Calculated properties

cubic PtSn (Pm3̄m, cubic)
functional: r2SCAN+rVV10
V/N: 18.4 Å³/atom
measured: PtSn (P63/mmc): volume = 19.78 Å³/atom (diffraction)

cubic PtSbTe (P2₁3, cubic)
functional: rev-vdW-DF2
V/N: 24.1 Å³/atom

triclinic MgAu₈Al₂ (P1̄, triclinic)
functional: DFT (r2SCAN)
V/N: 17.4 Å³/atom

trigonal In₃Al₅N₇P (P3m1, trigonal)
functional: DFT (r2SCAN)
V/N: 13.1 Å³/atom

double perovskite Ca₂ScOsO₆
functional: DFT (r2SCAN)
remark: not the ground state
V/N: 11.9 Å³/atom

monoclinic ScVCl₆ (C2/c, monoclinic)
functional: r2SCAN+U+rVV10
V/N: 24.3 Å³/atom

tetragonal Ta₂Ru₃In (P4/mmm, tetragonal)
functional: DFT-PBEsol
V/N: 15.7 Å³/atom

orthorhombic cobalt monoboride (Pnma, orthorhombic), (010) in-plane biaxial strain of +3%
functional: TM
V/N: 7.8 Å³/atom
measured: unstrained CoB (Pnma): volume = 7.86 Å³/atom (diffraction)

orthorhombic Ta₂V₃ (Fmmm, orthorhombic), pressure: 12 GPa
functional: HSE12s
V/N: 14.4 Å³/atom

monoclinic KLiVCl₆ (C2, monoclinic)
functional: r2SCAN+U+rVV10
V/N: 25.6 Å³/atom

monoclinic ThAs₈O₁₈ (C2/c, monoclinic)
functional: DFT (r2SCAN)
V/N: 15.3 Å³/atom
measured: volume = 15.02 Å³/atom (293 K, diffraction)

tetragonal CaMg₄In₂ (P4₂/mnm, tetragonal)
functional: DFT (r2SCAN)
V/N: 25.1 Å³/atom

trigonal Cs₂UI₆ (P3̄m1, trigonal)
functional: DFT-PBEsol
V/N: 44.6 Å³/atom

Ca2MnPt7P3 (I-4m2)
functional: DFT (r2SCAN)
V/N: 16.8 Å³/atom

Sn6GeO8 (F-43m)
functional: DFT (r2SCAN)
V/N: 19.5 Å³/atom

tetragonal ScRhPt₂ (P4/mmm, tetragonal)
functional: HISS
V/N: 15.1 Å³/atom

tetragonal HfMnRhPt (I4̄m2, tetragonal)
functional: DFT (r2SCAN)
V/N: 16.2 Å³/atom

tetragonal Sr₂FeIr₄Ge₃ (P4̄m2, tetragonal)
functional: DFT (r2SCAN)
V/N: 18.6 Å³/atom

hexagonal lithium antimonide
functional: BEEF-vdW
V/N: 19.6 Å³/atom
measured: volume = 19.88 Å³/atom (diffraction)

orthorhombic Fr₅Br₄Cl (Immm, orthorhombic)
functional: r2SCAN+rVV10
V/N: 48.8 Å³/atom

trigonal LaHfSbO₆ (P312, trigonal)
functional: DFT (r2SCAN)
V/N: 14.4 Å³/atom

tetragonal AgCuScAlS₄ (I4̄, tetragonal)
functional: r2SCAN+D3(BJ)
V/N: 20.6 Å³/atom

rhombohedral MgAlInSnO₆ (R3, rhombohedral)
functional: DFT-PBEsol
V/N: 11.0 Å³/atom

YTi2Ru3 (P4/mmm)
functional: hybrid DFT (HSE06)
V/N: 15.8 Å³/atom

HgAl2Te4 (P-42m)
functional: DFT (r2SCAN)
V/N: 32.8 Å³/atom

CoCu (P-3m1), at 15 GPa
functional: DFT-PBEsol
V/N: 10.2 Å³/atom

hexagonal Ge₃C (P6₃mc, hexagonal)
functional: DFT (r2SCAN)
V/N: 17.1 Å³/atom

Rb2Au2SeTe (Amm2)
functional: DFT-PBEsol
V/N: 34.7 Å³/atom

TlCuPaSe4 (P21/m)
functional: r2SCAN+rVV10
V/N: 24.7 Å³/atom

monoclinic Ta₅Hg (C2/m, monoclinic)
functional: DFT (r2SCAN)
V/N: 18.6 Å³/atom

G-phase Zr₆Co₁₆Si₇
functional: DFT (r2SCAN)
V/N: 12.7 Å³/atom

rhombohedral LiMoAsS (R3m, rhombohedral)
functional: r2SCAN+rVV10
V/N: 16.0 Å³/atom